DFT results

Ba2Sr2HgMn2O9 (P321)
functional: r2SCAN+U
density ρ: 6.49 g/cm3
decomposition energy (negative if stable): 58 meV/atom

NZP (sodium zirconium phosphate)
functional: r2SCAN
average QTAIM charge of Na: 0.92 e
average QTAIM charge of Zr: 2.82 e
average QTAIM charge of P: 3.92 e
average QTAIM charge of O: -1.53 e

Rh2AgZn3 (Cmmm)
functional: r2SCAN
remark: without LO-TO splitting
highest phonon wavenumber at q = 0 (without LO–TO splitting): 228 cm-1

ScGaO3 (R-3c, #167)
functional: r2SCAN
density ρ: 5.258 g/cm3
mean nearest-neighbour distance: 1.971 Å
lattice parameter along the a axis: 5.268 Å
c: 12.82 Å
avg. NN distance at the Sc site (3 neighbors): 2.011 Å

Hf2Co2Pd (P4/mbm)
functional: r2SCAN
net magnetization: 0.00 μB per atom

aluminate sodalite Cd4Al6O12S
functional: r2SCAN
ΔE_hull: 0.0 meV/atom
cohesive energy: 5.30 eV atom⁻¹
density ρ: 4.01 g/cm3

AlSb(110) on RbHoSe2(10-14)
functional: r2SCAN+rVV10 with HSE06 band edges
remark: 4f levels left out
valence-band offset (film minus the substrate): 1.17 eV
conduction-band offset (film minus the substrate): 0.164 eV

nickel tungstate (P-1, #2)
functional: r2SCAN+U
lowest zone-centre optical mode frequency: 73 cm-1

Sc3MnRh4 (R-3m, #166)
functional: r2SCAN
absorption cross section per unit volume of a small sphere in water from 400 to 700 nm: 19 μm²/μm³
absorption cross section per unit volume of a small sphere in water from 700 to 1350 nm: 4.7 μm²/μm³

CuBSe2 (C2/m), at 600 K
functional: r2SCAN
frequency ω at which the normalized cumulative κL reaches 50%: 63 cm-1

amorphous Ta62Si38
functional: r2SCAN
remark: a learned potential made the glass
density ρ: 12.5 g/cm3

ordered W0.25Mo0.75Se2 (P-6m2, #187), free holes
functional: r2SCAN with spin–orbit coupling
remark: The undoped crystal's own electrons and holes change the coefficient by 10 μV/K or more up to 10¹⁸ per cm³ at 900 K, and the second set's often at heavier doping and lower temperature too. Those values hang on the gap, and on giving electrons and holes the same relaxation time. r2SCAN usually makes a gap too narrow
Seebeck coefficient S at T = 900 K and doping concentration 1e+18 cm⁻³: 374 μV K⁻¹
Seebeck coefficient S at T = 900 K and doping concentration 1e+19 cm⁻³: 442 μV K⁻¹
Seebeck coefficient S at T = 900 K and doping concentration 1e+20 cm⁻³: 253 μV K⁻¹
Seebeck coefficient S at T = 900 K and doping concentration 1e+21 cm⁻³: 108 μV K⁻¹

BaFe(PO4)2 (C2/m, #12)
functional: r2SCAN+U
remark: the magnetic order is undecided
largest local moment: 3.77 Bohr magnetons
magnetisation μ0M: 0.29 T
absolute value of the spin polarization at EF: 92 %
lowest energy among non-FM spin configurations, referenced to FM: 2 meV per magnetic atom

K2AcLaSe4 (P2/m, #10)
functional: r2SCAN+SOC
mean atomic volume: 33.5 Å3/atom

ScZrCoNi (F-43m, #216)
functional: r2SCAN
average QTAIM charge of Sc: 1.50 e
average QTAIM charge of Zr: 1.34 e
average QTAIM charge of Co: -1.35 e
average QTAIM charge of Ni: -1.49 e

LaInS3 (Pnma, #62), substitutional holmium on the lanthanum site (Ho_La)
functional: r2SCAN with HSE06 band edges
no-phonon line energy for hole trapping by the defect in charge state +1: 0.98 eV
ΔEb (classical, nonradiative hole capture, q = +1): 0.00 eV

AgSc(SeO4)2 (R-3, #148)
functional: r2SCAN
energy separation between the two highest valence bands: 0.00 eV

L12 CrPt3 (Pm-3m, #221)
functional: r2SCAN
remark: the magnetic order is undecided
largest local moment: 3.14 Bohr magnetons
magnetisation μ0M: 0.00 T
absolute value of the spin polarization at EF: 0.00 %
lowest energy among non-FM spin configurations, referenced to FM: -3 meV per magnetic atom
experimental value: ordered moment = 2.88 μB (for Cr, polarized neutron diffraction), saturation moment per atom = 0.545 μB (Cu3Au type, 0 K, ordered state)

Na4Sc3VO8 (R-3m, #166)
functional: HSE06
maximum absolute local magnetic moment on V (atomic-sphere integration): 1.58 Bohr magnetons

(103)-oriented SmNi2P2 surface (I4/mmm, #139), NM calculation
functional: r2SCAN
surface energy: 1.05 J/m^2

Co2ZnGe (Fm-3m)
functional: r2SCAN
net magnetization: 0.00 μB per atom

Ag2CdSiTe2Se2 (C2, #5), cadmium vacancy (V_Cd), optimal growth conditions for forming the defect
functional: r2SCAN+rVV10 with HSE06 band edges
formation energy in the 0 charge state with the Fermi level at the valence band maximum: 1.68 eV
formation energy in the -1 charge state with the Fermi level at the valence band maximum: 1.77 eV
formation energy in the -2 charge state with the Fermi level at the valence band maximum: 2.15 eV

MgBi2O6 (P42/mnm), +2% biaxial strain in the (001) plane
functional: r2SCAN
mean atomic volume: 13.1 Å3/atom

(100)-oriented GeAsTe3 surface (P2_1/m, #11), terminated by Ge over Te
functional: r2SCAN+rVV10
electron work function: 4.78 eV

Sr10MgRu4O20 (I4/m, #87)
functional: r2SCAN
bulk modulus divided by modulus of rigidity: 1.78
longitudinal acoustic velocity: 6.45 km/s
transverse speed of sound: 3.65 km/s
mean sound velocity vm: 4.06 km/s
T_Debye: 506 K
κ_min: 1.3 W/mK

WGe2 (Pnma)
functional: PBEsol with spin–orbit coupling
unscreened plasma energy ħω_pl: 1.5 eV
root-mean-square Fermi velocity: 0.31 ×10⁶ m/s
logarithmic average phonon frequency ω_log: 20 meV
α²F(ω)/ω-weighted RMS phonon energy: 23 meV
λ⟨(ħω)²⟩: 54 meV²
phonon energy ħω where cumulative λ(ω) reaches λ/2: 23 meV

Ti4CrSb2 (I4/mcm)
functional: r2SCAN with spin–orbit coupling
orbital moment per Ti atom (M ∥ c): -0.002 Bohr magnetons
orbital moment per Cr atom (M ∥ c): -0.005 Bohr magnetons
mL(Ti) with spins along the a direction: -0.003 Bohr magnetons
mL(Cr) with spins along the a direction: -0.010 Bohr magnetons

Ba6RhBi2 (P21/c)
functional: r2SCAN+rVV10
cohesive energy: 3.41 eV atom⁻¹
density ρ: 5.56 g/cm3
formation energy with SOC: -0.705 eV atom⁻¹

IrRhCoCu (P3m1, #156)
functional: PBEsol
net magnetization: 0.68 μB per atom

Zn2MoO4(TeO3) (P21), Te on Zn's site, site 2a at 0.02 0 0.26, in the growth that favours it most
functional: r2SCAN with HSE06 band edges
remark: further charges may be stable
E_form (EF at midgap): 0.90 eV

chalcopyrite CdSnP2 (I-42d)
functional: r2SCAN+rVV10
formation energy from the elements: -0.16 eV atom⁻¹
experimental value: formation enthalpy = -89.8 kJ/mol, or -0.233 eV/atom

La4IrIn (C2/c, #15)
functional: r2SCAN
N(EF) with SOC: 0.74 per eV per atom